Within r2SCAN meta-GGA, LiInS2 (space group Pmn2_1) is found to have a volume of 23.0 Å³ per atom. Experiment gives LiInS2 (Pna21) a volume of 22.43 Å³/atom (diffraction).
Within r2SCAN meta-GGA, Mn2AsTe (space group Pna2_1) is found to have a net magnetic moment of 2.25 μB per atom.
Within r2SCAN meta-GGA, Ta2VIr (space group Fm-3m) is found to have a volume of 15.7 Å³ per atom.
LaCuSeS (space group P2_1/c) was studied in r2SCAN meta-GGA, where its mean on site force constant (La) equals 114 N/m, its mean on site force constant (Cu) equals 53 N/m, its mean on site force constant (Se) equals 94 N/m and its mean on site force constant (S) equals 114 N/m.
Pt6Si5 (space group P2_1/m) (300 K) was studied in r2SCAN meta-GGA (remark: metallic, and in good metals electrons carry most of the heat; the lattice part leaves out scattering by electrons, so may be too high), where its electronic thermal conductivity by Wiedemann Franz at 300 K (PBEsol) equals 17 W/(m K), its lattice thermal conductivity (a) equals 2.1 W/(m K), its lattice thermal conductivity (b) equals 2.1 W/(m K) and its lattice thermal conductivity (c) equals 1.9 W/(m K).
A N dopant on an O site (N(O)) in Ba3Al(BO3)3 (space group R-3) (frac. coords [0.03, 0.89, 0.13], Wyckoff symbol 18f) was studied in HSE06 hybrid DFT, where its transition level above valence band (+1/0) equals 0.62 eV, its transition level below conduction band (+1/0) equals 5.72 eV, its transition level above valence band (0/-1) equals 2.61 eV and its transition level below conduction band (0/-1) equals 3.73 eV.
Within r2SCAN meta-GGA, Sc4S3 (space group R-3m) is found to have a formation energy of -1.79 eV per atom.
BaNiF5 (space group P2_12_12_1) (600 K) was studied in r2SCAN+U, where its frequency below which heat is carried (50%) equals 44 cm-1 and its frequency below which heat is carried (90%) equals 100 cm-1.
LaGaSbO (space group R-3m) (temperature: 300) was studied in Boltzmann equation in PET-MAD, on a structure that the potential relaxed and DFT didn't, where its mean lattice thermal conductivity at 300 K by the Boltzmann equation in a learned potential equals 5.97 W/(m K), its lattice thermal conductivity in its best direction at 300 K by the Boltzmann equation in a learned potential equals 6.33 W/(m K), its lattice thermal conductivity in its worst direction at 300 K by the Boltzmann equation in a learned potential equals 5.24 W/(m K), its ratio of the best direction's lattice thermal conductivity to the worst's at 300 K by the Boltzmann equation in a learned potential equals 1.21, its mean lattice thermal conductivity with one isotope of each element at 300 K by the Boltzmann equation in a learned potential equals 5.99 W/(m K) and its mean width of the phonons, as a share of their frequency, at 300 K by the Boltzmann equation in a learned potential equals 1.96 %.
Within r2SCAN meta-GGA, Ca2In3Cu2 (space group C2/m) (on the lattice of Ca2Mg3Cu2) is found to have a mean distance to the nearest neighbour of 2.825 Å and a mean distance from the In site to its first shell of neighbours of 3.118 Å.
Within PET-OMAD-S (machine-learned potential), a vanadium dopant on a W site in TaWMo3 (space group I4mm) (on 1 of 5 sublattice sites) is found to have a substitution energy of -0.27 eV.
Within r2SCAN+rVV10 with HSE06 band edges, a Cl dopant on a S site (Cl(S)) in high-temperature GeS2 (on the 4e position, fractional coordinates 0.22, 0.04, 0.38) is found to have a transition level above valence band (+1/0) of 1.98 eV, a transition level below conduction band (+1/0) of 1.49 eV, a transition level above valence band (0/-1) of 2.38 eV and a transition level below conduction band (0/-1) of 1.09 eV.